Simulation summary

potassium metaniobate [No. 99] was studied in r²SCAN, where its formation enthalpy equals -2.78 eV atom⁻¹. When KNbO3 (orthorhombic perovskite, Amm2) is measured, the formation enthalpy is -1336 kJ/mol, or -2.769 eV/atom (powder, 298 K, oxide melt solution calorimetry with thermochemical cycle).
Pb2Pt2Y2Li [No. 115] was studied in r²SCAN, where its calculated Eg equals 0.00 eV.
AlVN2 [No. 115] was studied in MACE-MPA-0 (machine-learned potential), where its minimum optical phonon frequency ω_min at the Γ point (imaginary modes negative) equals 182.8 1/cm.
Within LDA, Pd2KAs2 [No. 123] is found to have a density of states within about 0.2 eV of the Fermi energy of 0.643 states/eV per atom.
SnPdZr [No. 216] was studied in PET-MAD-S 1.6+D3(BJ) (machine-learned potential), where its average κL at 300 K equals 17.58 W/(m K) and its Tr(κL)/3 at 300 K with zero isotopic mass variance equals 18.72 W/(m K).
CrSi2O5(OH) [C2] was studied in r²SCAN+U, where its cell volume per atom equals 11.2 Å³/atom.
lithium borofluoride [No. 9] was studied in HSE06, where its calculated minimum direct energy gap equals 10.41 eV.
PSI3 [No. 160] was studied in optB86b-vdW, where its cell volume per atom equals 41.6 Å³/atom.
NaNCO [No. 160] was studied in PBEsol, where its effective mass of electrons equals 0.65 m_e.
Within LDA, AlTiN2 [No. 123] is found to have a minimum optical phonon frequency ω_min at the Γ point (imaginary modes negative) of 288.7 1/cm.
Within r²SCAN, from the Fermi surface, Bi2Pd2Ba3S [No. 194] is found to have a mean plasma energy ħω_p of 3.40 eV.
Within rev-vdW-DF2, a two-dimensional (2D) nanosheet of iron dibromide (bilayer, 0° twist, Br over deeper-lying Br) is found to have a density of states within about 0.2 eV of the Fermi energy of 0.952 states/eV per atom, a spin polarisation in the vicinity of the Fermi level of -100 % and a largest local spin magnetic moment μ_spin of 3.452 Bohr magnetons.
Within GLLB-SC, periclase (magnesium monoxide) is found to have a calculated Eg of 8.22 eV. Experiment gives it a band gap of 7.8 eV (rock-salt, approximate).
Within PBEsol, at 300 K with vibrations, alpha-lithium metaborate is found to have an atomic volume at 300 K with phonon contributions (PBEsol) of 9.61 Å³/atom. Measurements on it find a volume of 9.26 Å³/atom (diffraction).
A sheet of BN [P-6m2] (3 layers) was studied in rev-vdW-DF2, where its cleavage energy Ecl equals 0.38 J/m2.
Within Stillinger-Weber (force field), cubic zinc(II) sulfide (+0.8% strain applied along the [001] axis) is found to have a minimum optical phonon frequency ω_min at the Γ point (imaginary modes negative) of 471.8 1/cm.
AlNiRuMo [No. 99] was studied in PBEsol, where its orientation-averaged ρλ product equals 8.867 10⁻¹⁶ Ω m², its ab-plane ρ × λ equals 7.144 10⁻¹⁶ Ω m², its c-axis resistivity–mean free path product equals 17.13 10⁻¹⁶ Ω m², its Hill-averaged Poisson ratio equals 0.293, its longitudinal sound speed in the polycrystalline material equals 6.461 km s⁻¹ and its isotropic aggregate VS equals 3.495 km s⁻¹.
aluminium thiophosphate [No. 82] was studied in PBEsol, where its n∞ (orientational average) equals 2.336 and its double refraction (ne − no) equals 0.037.
ScBaTlBr6 [No. 4] was studied in r²SCAN+rVV10, where its magnetic moment equals 0.00 μB per atom.
Within HSE06, on the structure from r²SCAN+D4, of the electrons alone, yttrium oxide bromide [No. 129] is found to have a HSE06 refractive index of 1.944 and a birefringence at the HSE06 level of 0.140.
BaTl2Bi2Se2 [R-3m] was studied in r²SCAN+rVV10, where its calculated density equals 7.76 g cm⁻³, its formation energy ΔEcp relative to the most competing phases equals 25 meV atom⁻¹, its cohesive energy equals 3.33 eV atom⁻¹ and its D(EF) equals 0.01 per eV per atom.
Within r²SCAN+rVV10, AgPtTe4 [P-3m1] is found to have a calculated density of 8.96 g cm⁻³, a formation energy ΔEcp relative to the most competing phases of 62 meV atom⁻¹, a cohesive energy of 3.39 eV atom⁻¹ and a D(EF) of 0.57 per eV per atom.
gamma-tellurium(IV) oxide was studied in r²SCAN, averaged at 300 K, where its average effective mass of holes equals 3.64 m_e.
Within r²SCAN+rVV10, CuBi2RbTe4 [No. 63] is found to have a shear modulus of elasticity of 14 GPa and a Young's modulus of 37 GPa.